According to r²SCAN, ZnAs2 in P21/c has a calculated band gap of 0.5 eV. As measured, it has a band gap of 1.05 eV (monoclinic, exciton optical spectroscopy).
At the HSE06 level, Ta2O5 in Cmmm, orthorhombic (6 GPa) shows a calculated band gap of 3.7 eV. Experiment gives Ta2O5 (phase not stated) at ambient pressure a band gap of 4.0 eV.